Simulation summary

InGaB2N4 (I-42m), -0.8% biaxial strain in the (110) plane | r2SCAN | mean atomic volume 9.1 A^3/atom
Co4NiPt4Cu (Cm) | EAM (force field) | mean atomic volume 12.4 A^3/atom
BaAgAs (P63/mmc) | r2SCAN+rVV10 | mean atomic volume 27.3 A^3/atom; vs measured: volume = 27.32 Å³/atom (diffraction)
AsPO2F6 (P-1) | HSE06+D3(BJ) | mean atomic volume 13.4 A^3/atom
W3Ni2 (C2/m) | EAM (force field) | mean atomic volume 14.5 A^3/atom
ZnSnO3 (Amm2) | PBEsol | mean atomic volume 16.6 A^3/atom
Ta2SnVS8 (Pmm2) | rVV10 | mean atomic volume 20.8 A^3/atom
Co6HfZr2Si6 (C2/m) | CHGNet 0.3.0 (machine-learned potential) | mean atomic volume 13.5 A^3/atom
Cd4Hg2STe5 (P3m1), -2% biaxial strain in the (0001) plane | PET-OMAD-S (machine-learned potential) | mean atomic volume 32.0 A^3/atom
MnPd8Ge2 (C2/m) | r2SCAN | mean atomic volume 15.1 A^3/atom
C28H18N2O2 (P21/c), at 4.5 GPa | MACE-MPA-0+D3(BJ) (machine-learned potential) (remark: doubtful: it relaxed to a cell whose proportions differ from the given one's by over 8%) | mean atomic volume 8.2 A^3/atom; vs measured: C28H18N2O2 (P21/c) at ambient pressure: volume = 9.75 Å³/atom (296 K, diffraction)
Ti2CuAl (P4/mmm) | r2SCAN | mean atomic volume 15.2 A^3/atom
HfNi (P4/nmm) | r2SCAN | mean atomic volume 16.0 A^3/atom
TlBi2AsTe2 (P-3m1) | r2SCAN+rVV10 | mean atomic volume 31.6 A^3/atom
La3CuHfS7 (P63) | PET-OMat-S (machine-learned potential) (remark: doubtful: it relaxed to a cell whose proportions differ from the given one's by over 8%) | mean atomic volume 24.0 A^3/atom
ScSbSe (P4/nmm), +1.5% uniaxial strain along [001] | HSE06 | mean atomic volume 24.2 A^3/atom
Na2Nb4Mo2O17 (P321) | HSE06 | mean atomic volume 14.5 A^3/atom
Ge2N2O (Cmc21), -2% uniaxial strain along [010] | PET-MAD-S 1.6 (machine-learned potential) | mean atomic volume 13.5 A^3/atom; vs measured: unstrained Ge2N2O (Cmc21): volume = 13.68 Å³/atom (diffraction)
Gd12Ga6Al10Hf3O48 (R-3) | r2SCAN | mean atomic volume 12.0 A^3/atom
Fr3As2Cl9 (Pnma) | r2SCAN+rVV10 | mean atomic volume 30.2 A^3/atom
AgCuV2O6 (C2/c) | r2SCAN | mean atomic volume 13.6 A^3/atom
AgTaCl6 (R-3), +1.5% biaxial strain in the (0001) plane | r2SCAN | mean atomic volume 25.7 A^3/atom
Ru2HfSi (P4/mmm) | MS0 | mean atomic volume 14.4 A^3/atom
SnO2 (Ama2) | MACE-MPA-0 (machine-learned potential) | mean atomic volume 23.3 A^3/atom; vs measured: SnO2 (P42/mnm): volume = 11.91 Å³/atom (diffraction)